DFT results

Sc2Mo (C2/m)
functional: r2SCAN
bulk elastic modulus: 81 GPa

Ti2MoGe2 (P4/mbm)
functional: r2SCAN
bulk elastic modulus: 169 GPa

half-Heusler MgPtSn
functional: PBEsol
bulk elastic modulus: 102 GPa

MgNiZn (Imma)
functional: r2SCAN
bulk elastic modulus: 107 GPa

Ag2N2C2SO (Pm)
functional: rev-vdW-DF2
bulk elastic modulus: 15 GPa

La2GeSi3 (Imm2)
functional: r2SCAN
bulk elastic modulus: 78 GPa

BaNi2Si (R-3m)
functional: HSE06
bulk elastic modulus: 77 GPa

Mn2CoRu (P4/mmm)
functional: r2SCAN
bulk elastic modulus: 195 GPa

epsilon-bismuth oxide
functional: r2SCAN
bulk elastic modulus: 28 GPa
observed: Bi2O3 (alpha, monoclinic, P21/c): bulk modulus 85.4 GPa (powder, 300 K, high-pressure synchrotron XRD)

Si3C (P-4m2)
functional: r2SCAN
bulk elastic modulus: 132 GPa

Zr4GaSnN2 (P-6m2)
functional: r2SCAN
bulk elastic modulus: 152 GPa

ZrCuSn (Pnma)
functional: r2SCAN
bulk elastic modulus: 122 GPa

Mg2TaAlB8 (P6/mmm)
functional: r2SCAN
bulk elastic modulus: 194 GPa

SrCa2Ni3Si6 (C2/m)
functional: PBEsol
bulk elastic modulus: 90 GPa

schiavinatoite (NbBO4)
functional: r²SCAN+rVV10
bulk elastic modulus: 286 GPa

orthorhombic perovskite samarium scandate
functional: revTPSS
bulk elastic modulus: 171 GPa

KNaTe (Pnma)
functional: r²SCAN+rVV10
bulk elastic modulus: 20 GPa

PdAgAu (C2)
functional: r2SCAN
bulk elastic modulus: 146 GPa

Al2AsP (I-42d)
functional: r2SCAN
bulk elastic modulus: 83 GPa

Sc4RuPt3 (P4/mmm)
functional: r2SCAN
bulk elastic modulus: 152 GPa

MgNi5Al4 (P4/mmm)
functional: r2SCAN
bulk elastic modulus: 149 GPa

Ca2Mg3Pt2In (Cm)
functional: r2SCAN
bulk elastic modulus: 57 GPa

SrLaNiO4 (I4mm)
functional: r²SCAN+U
bulk elastic modulus: 147 GPa

Cr2RhPt (Cmmm)
functional: PBEsol
remark: not the ground state; doubtful
bulk elastic modulus: 292 GPa

La2CoCuC (P4/mmm)
functional: r2SCAN
bulk elastic modulus: 85 GPa

Sr2LaZn (P4mm)
functional: r2SCAN
bulk elastic modulus: 21 GPa

MgAl2S4 (magnesium thioaluminate) (I-4)
functional: r2SCAN
bulk elastic modulus: 44 GPa

LaFeWO6 (Pc)
functional: r²SCAN+U
bulk elastic modulus: 171 GPa

Cd2Hg2SSe3 (P3m1)
functional: Stillinger-Weber (force field)
bulk elastic modulus: 55 GPa

V6ReGa (Pm-3)
functional: r2SCAN
bulk elastic modulus: 213 GPa

Pd5TlSb (P4/mmm)
functional: r2SCAN
bulk elastic modulus: 142 GPa

Na4Au2PBi (Amm2)
functional: PET-OMat-S (machine-learned potential)
bulk elastic modulus: 25 GPa